Simulation summary

rock salt CrN [Fm-3m] by optB86b-vdW (remark: in the listed cell's axes, as a mean over any domains of the calculated Pmmn structure) → elastic constant C11 576 GPa, elastic constant C12 108 GPa, elastic constant C13 108 GPa, elastic constant C33 576 GPa, elastic constant C44 120 GPa, elastic constant C66 120 GPa [experiment: CrN (Fm-3m): C11 = 540 GPa (film, X-ray diffraction strain analysis of a polycrystalline coating)]
FeOCl [Pmmn] by PBE+U (remark: from a calculation that gave no moduli) → elastic constant C11 120 GPa, elastic constant C12 40.6 GPa, elastic constant C13 1.1 GPa, elastic constant C33 2.7 GPa, elastic constant C44 0.4 GPa, elastic constant C66 45.1 GPa
TiAuAl [F-43m] by EAM (force field) → elastic constant C11 79.38 GPa, elastic constant C12 86.87 GPa, elastic constant C44 -12.34 GPa